First-principles data

Ti4CoC2 (Cmcm) was studied in r²SCAN, where its PDOS(EF) of titanium 3d orbitals per eV per atom of Ti equals 0.47, its PDOS(EF) of cobalt 3d orbitals per eV per atom of Co equals 0.36 and its PDOS(EF) of carbon 2p orbitals per eV per atom of C equals 0.065. Within r2SCAN+rVV10, the B-terminated MoB2(0001)/Cu(111) interface is found to have an interface separation energy of 3.29 J m-2, a work of adhesion (limited to the metal's work of cohesion) of 3.29 J m-2, a contact angle (CA) of 39 degrees and an interfacial separation of 1.86 Å. Experimentally, BaFe12O19 (P63/mmc) has an ordered moment of 4.27 μB (single crystal, for Fe, 4 K, single-crystal neutron diffraction). BaFe12O19 (P63/mmc) was studied in r2SCAN+U, where its μ_spin(Fe) equals 3.96 μB and its μ_spin(O) equals 0.38 μB. amorphous As48Sb14Se38 was studied in r2SCAN+rVV10 (remark: a learned potential made the glass), where its average Born effective charge of As equals 0.50 e, its average Born effective charge of Sb equals 2.70 e and its average Born effective charge of Se equals -1.64 e. Within r²SCAN, Sr2Pt4In3 (Cmce) is found to have an enthalpy of formation of -0.81 eV/atom. Cs3TlMo2O8 (P-3m1) was studied in r²SCAN, where its computed smallest direct gap equals 4.36 eV and its bandgap calculated with spin–orbit coupling (SOC) equals 4.11 eV. Within rVV10, a 2D sheet of In3Ga5Se4S4 (Pm) (1-layer slab) is found to have a cleaving energy of 0.31 J m-2. Within r2SCAN+rVV10, GaPTeSe3 (P1) is found to have an electron band mass of 0.61 mₑ. N-type carriers in La2ZnSnS5 (Cmc2_1) was studied in HSE06 with spin–orbit coupling, where its thermoelectric power at 300 K and a carrier density of 1e+18 cm⁻³ equals -488 μV K⁻¹, its thermoelectric power at 300 K and a carrier density of 1e+19 cm⁻³ equals -292 μV K⁻¹, its thermoelectric power at 300 K and a carrier density of 1e+20 cm⁻³ equals -117 μV K⁻¹ and its thermoelectric power at 300 K and a carrier density of 1e+21 cm⁻³ equals -19 μV K⁻¹. Within r²SCAN, RhGa4Al (I4/mcm) is found to have a maximum phonon energy of 53 meV. ussingite (Na2AlSi3O8(OH)) was studied in r2SCAN shifted to the HSE06 gap, where its index of refraction at 40° to the a-axis for a wavelength of 589 nm equals 1.51, its refractive index at 589 nm at 48° to the c axis equals 1.51 and its principal refractive index at 589 nm (38° from b) equals 1.54. Cs2LiIrCl6 (P-3m1) was studied in r2SCAN+rVV10 shifted to the HSE06 gap, where its optical absorption edge at 1 μm⁻¹ (direct transitions only) equals 3.80 eV, its computed energy difference ΔE (absorption onset minus band gap) equals 0.24 eV, its optical absorption edge at 10 μm⁻¹ (direct transitions only) equals 5.54 eV, its coefficient of direct absorption for 589 nm light equals 0.00 per μm and its ideal solar cell efficiency for a 0.5 μm thick absorber with direct absorption only equals 0.4 %. Sr3CaTi4O12 (C2) was studied in r2SCAN shifted to the HSE06 gap, where its static refractive index n(0) equals 2.22, its electronic contribution to the dielectric constant equals 4.93, its index of refraction n for 589 nm light equals 2.31, its long-wavelength refractive-index anisotropy equals 0.010, its birefringence value (Δn) at λ = 589 nm equals 0.014 and its constringence equals 19. Within r²SCAN, MgIr (C2/m) is found to have a mean interband ε″ (800–2500 nm) of 16. Fe4AlSi3 (P4/mmm) was studied in GGA-PBEsol, where its bulk modulus B0 equals 252 GPa. the cubic CdS(110)/tetragonal ZrO2(100) interface was studied in r2SCAN+rVV10, where its work of separation per unit area equals 0.64 J m-2, its minimum interfacial distance equals 2.25 Å and its interface dipole (ID) equals 1.23 eV. Hf2V3Ni (R-3m) was studied in r²SCAN, where its spectral width of the hyperbolic regime equals 0.00 eV and its mean interband ε″ (800–2500 nm) equals 58. Within r2SCAN with HSE06's shift, amorphous tantalum strontium hafnium oxide (Ta0.74Sr0.21Hf0.05O2.16) (remark: a learned potential made the glass) is found to have a computed optical gap E_opt from Tauc extrapolation of 4.820 eV and a real part of the refractive index at 633 nm of 2.029. Within PBEsol+DMFT, Fe3Si2 (R-3m) is found to have a largest local d moment surviving at long times in the paramagnet of 0.904 μB, a largest instantaneous d-shell magnetic moment of 1.894 μB and an effective mass enhancement of 2.230. Within r2SCAN+rVV10, RbTlHgCl6 (P312) is found to have an enthalpy of formation of -1.22 eV/atom. Within r2SCAN+rVV10, Ta3SiBi2 (P4/nmm) is found to have a D_calc of 12.41 g/cc, an energy above the lowest-energy combination of other phases of 296 meV atom⁻¹, a cohesive energy Ec of 5.85 eV/atom and a D(EF) of 0.43 per eV per atom. PtGe3Ni2Si3 (Amm2) (at 16 GPa) was studied in rSCAN (remark: doubtful), where its average DOS within approximately ±0.2 eV of the Fermi level equals 0.357 states/eV per atom. Measurements on LaFeO3 (orthorhombic perovskite, Pnma) find an ordered moment of 4.6 μB (for Fe). cubic LaFeO3 was studied in LDA, where its average DOS within approximately ±0.4 eV of the Fermi level equals 0.557 states/eV per atom, its near-EF spin polarization equals -64.26 % and its largest local magnetic moment (spin contribution) equals 2.466 μB. Within r²SCAN, NaZnHP2O7 (P-1) is found to have a Vzz(Na) of 1.01 ×10²¹ V/m², a sodium electric field gradient (EFG) asymmetry parameter of 0.53, an absolute value of the nuclear quadrupole coupling constant of sodium of 2.55 MHz, a highest nuclear quadrupole resonance frequency of sodium of 1.33 MHz, a Vzz(Zn) of 2.17 ×10²¹ V/m² and a zinc electric field gradient (EFG) asymmetry parameter of 0.57.